| formula | symmetry | case | functional | remark | result | observed |
|---|---|---|---|---|---|---|
| NaGe3P3 | Pmc21 | - | rev-vdW-DF2 | - | lattice constant a 3.643 Å; lattice constant b 8.365 Å; lattice constant c 10.388 Å | a = 3.628, b = 8.407, c = 10.332 Å (93 K, diffraction, on the paper's own axes) |
| ScZr9In2 | P4/mmm | - | r2SCAN meta-GGA | - | lattice constant a 4.488 Å; lattice constant c 13.55 Å | - |
| MoPt4 | I4/m | +1% biaxial strain parallel to (001) | r2SCAN meta-GGA | - | lattice constant a 6.299 Å; lattice constant c 3.862 Å; density 18.99 g/cm³; mean distance to the nearest neighbour 2.742 Å; shortest distance from Mo to its first shell of neighbours 2.754 Å; longest distance from Mo to its first shell of neighbours 2.820 Å | - |
| ScGaAlN3 | I4mm | uniaxial strain ∥ [001]: +0.8% | r2SCAN meta-GGA | - | lattice constant a 3.048 Å; lattice constant c 12.75 Å; density 5.150 g/cm³; mean distance to the nearest neighbour 2.037 Å; shortest distance from Ga to its first shell of neighbours 2.003 Å; longest distance from Ga to its first shell of neighbours 2.263 Å | - |
| Y2IrPd3 | R-3m | - | r2SCAN meta-GGA | - | lattice constant a 5.333 Å; lattice constant c 13.43 Å; density 10.38 g/cm³; mean distance to the nearest neighbour 2.828 Å; shortest distance from Ir to its first shell of neighbours 2.716 Å; longest distance from Ir to its first shell of neighbours 2.716 Å | - |
| SrAuP | Pmmm | Te_P, 12.5% Te doping | r2SCAN meta-GGA | - | lattice constant a 4.376 Å; lattice constant b 4.370 Å; lattice constant c 7.564 Å; mean distance from the doped site to its 3 nearest neighbours 2.764 Å; change in volume per atom 3.476 % | - |
| gamma-Sn3N4 | - | - | GGA-PBE | - | lattice constant a 9.138 Å | a = 9.037 Å (γ, spinel) |
| weissbergite (TlSbS2) | P-1 | - | B3LYP | it relaxed far from the starting structure | lattice constant a 6.559 Å; lattice constant b 7.592 Å; lattice constant c 12.351 Å; cell angle α 104.82 degrees; cell angle β 95.31 degrees; cell angle γ 112.14 degrees | a = 6.123, b = 6.293, c = 11.838 Å (on the paper's own axes) |